Measured properties

compound, source, cell volume [Å³]
"TmMnGe (Pnma, Z = 4, diffraction)", lab-measured, 227
"CoGe1.5Te1.5 (alloy, ordered skutterudite, R-3, hexagonal axes, 96 atoms per cell, polycrystal, X-ray diffraction)", lab-measured, 1990
"Re2S2O13 (Pbcm, 68 atoms per cell, 153 K, diffraction)", lab-measured, 864
"SrLa6OsI12 (R-3, hexagonal axes, 60 atoms per cell, diffraction)", lab-measured, 2550